DFT results

Q: What does DFT-HSE06 give for monoclinic rubidium lithium platinum oxide (Rb<sub>3</sub>LiPtO<sub>4</sub>) [C2/c, monoclinic]?
A: The sizes of the largest moments within atomic spheres (Pt) is 0.73 μB and the sizes of the largest moments within atomic spheres (O) is 0.35 μB.

Q: What does r2SCAN+rVV10 with HSE06 band edges give for R-3m PtCoO2(0001) on P3121 GeO2(10-11) (remark: this method failed a lab check: a barrier's change between two metals on one substrate)?
A: The electron barrier is 0.52 eV and the hole barrier is 4.92 eV.

Task: estimate the r2SCAN with HSE06 band edges result for antisite antimony on the bismuth sublattice in Bi2 Cu1 O6 Sb1 [P2₁/c, monoclinic].
Answer: zero phonon line (electron capture at charge +1) 2.12 eV, relaxation energy (electron capture at charge +1) 0.45 eV, mean phonon energy (electron capture at charge +1) 45 meV, lower bound on the Huang Rhys factor (electron capture at charge +1) 10.0, classical barrier to nonradiative capture (electron capture at charge +1) 1.54 eV and emission peak if radiative (electron capture at charge +1) 1.67 eV

Q: What does r2SCAN+rVV10 shifted to the HSE06 gap give for tetragonal Rb<sub>2</sub>TcBr<sub>2</sub>Cl<sub>4</sub> [I4/mmm, tetragonal]?
A: The onset of direct absorption at 1 per μm is 3.23 eV, the calculated onset above band gap is 0.14 eV, the onset of direct absorption at 10 per μm is 3.26 eV, the direct absorption at 589 nm is 0.00 per μm and the efficiency of an ideal solar cell 0.5 μm thick by direct absorption is 2.4 %.

Q: What does DD-RSH-CAM give for chalcopyrite ZnSiSb<sub>2</sub> (+0.5% isotropic strain within the (100) plane)?
A: The calculated band gap is 1.06 eV.

Task: estimate the DFT-r2SCAN result for orthorhombic yttrium chromate(VI) (Y<sub>2</sub>Cr<sub>3</sub>O<sub>12</sub>) [Fddd, orthorhombic].
Answer: formation energy -2.48 eV per atom

Task: estimate the r2SCAN+U+rVV10 result for LiFe2Cl6 [C2].
Answer: formation energy -1.26 eV per atom

Q: What does r2SCAN+rVV10 give for K2Na(CO3)(HCO3)·2H2O [Pnma]?
A: The energy above hull is 2 meV/atom, the cohesive energy is 4.50 eV/atom and the density is 2.12 g/cm³.

Task: estimate the DFT-r2SCAN result for Ag2 Ca1 F8 Ru1 [P2/m, monoclinic].
Answer: elastic constant (C11) 28.7 GPa, elastic constant (C12) 37.3 GPa, elastic constant (C13) 21.5 GPa, elastic constant (C22) 97.9 GPa, elastic constant (C23) 39.3 GPa and elastic constant (C33) 72.0 GPa

Task: estimate the DFT-r2SCAN result for rhombohedral magnesium platinum silicide (Mg<sub>2</sub>Pt<sub>3</sub>Si<sub>2</sub>) [R3m, rhombohedral].
Answer: states at Fermi level with spin-orbit coupling 0.50 per eV per atom and cohesive energy with spin-orbit coupling 4.67 eV/atom

Task: estimate the DFT-r2SCAN result for a V<sub>3</sub>Si contact to AlN(000-1).
Answer: interface energy 1.87 J/m²

Task: estimate the DFT-r2SCAN result for In7GaP2As6 [Pmm2].
Answer: hole mass (harmonic mean over directions) 0.066 m_e

Q: What does r2SCAN+rVV10 give for C11H12Br2N2Pd [P-1]?
A: The hole mass (at 4° from [1−11]) is 7.7 m_e and the hole mass (at 20° from a) is 49 m_e.

Q: What does DFT-r2SCAN give for tetragonal yttrium aluminum germanide (Y<sub>11</sub>Al<sub>2</sub>Ge<sub>8</sub>) [I4/mmm, tetragonal]?
A: The states at the Fermi level is 0.37 per eV per atom.

Q: What does r2SCAN+rVV10 give for trigonal cesium sodium niobium chloride (CsNaNbCl<sub>6</sub>) [P-31c, trigonal]?
A: The electron density of states mass is 4.0 m_e, the effective density of conduction states at 300 K is 2e+20 per cm³, the distance to the next conduction band of its spin is 0.00 eV, the distance to the conduction bottom of the other spin is 0.43 eV, the hole mass is 9.2 m_e and the hole density of states mass is 4.3 m_e.

Task: estimate the vdW-DF result for orthorhombic Hf<sub>2</sub>N<sub>2</sub>Se [Immm, orthorhombic] (remark: doubtful: it includes the strain energy of another functional's geometry).
Answer: formation energy -1.81 eV per atom

Q: What does DFT-PBEsol give for B8 magnesium telluride?
A: The bulk modulus is 50 GPa.

Task: estimate the PBEsol+D3(BJ) result for orthorhombic GaAl<sub>4</sub>SbAs<sub>4</sub> [Imm2, orthorhombic].
Answer: calculated smallest direct gap 0.818 eV

Task: estimate the r2SCAN+rVV10 result for tetragonal magnesium cadmium zinc telluride (MgCd<sub>2</sub>ZnTe<sub>4</sub>) [I-4, tetragonal].
Answer: bulk modulus 44 GPa

When SrNbNO2 (alloy, I4/mcm) is measured, the band gap is 1.9 eV (optical absorption edge).
Task: estimate the DFT-HSE06 result for tetragonal SrNbNO<sub>2</sub> [P4mm, tetragonal].
Answer: calculated smallest direct gap 3.535 eV

Task: estimate the DFT-r2SCAN result for trigonal CaCrTeO<sub>6</sub> [P-31c, trigonal].
Answer: elastic constant (C11) 258 GPa, elastic constant (C12) 121 GPa, elastic constant (C13) 59.0 GPa, elastic constant (C33) 124 GPa, elastic constant (C44) 46.3 GPa and elastic constant (C15) 16.3 GPa

Task: estimate the DFT-HSE06 result for Cs2 S4 U1 [I4/mmm, tetragonal].
Answer: volume 33.5 Å³ per atom

Task: estimate the r2SCAN+rVV10 result for tetragonal UAs<sub>2</sub>S<sub>6</sub> [P4<sub>2</sub>/m, tetragonal].
Answer: energy above hull 136 meV/atom, cohesive energy 3.98 eV/atom, density 4.02 g/cm³ and formation energy with spin-orbit coupling -0.597 eV/atom

Task: estimate the r2SCAN+U result for monoclinic sodium silver chromium chloride (Na<sub>2</sub>AgCrCl<sub>6</sub>) [P2<sub>1</sub>/c, monoclinic].
Answer: field gradient Vzz (Cr) 0.35 ×10²¹ V/m², field gradient's asymmetry (Cr) 0.77, quadrupole coupling size (Cr) 1.27 MHz and highest NQR line (Cr) 0.693 MHz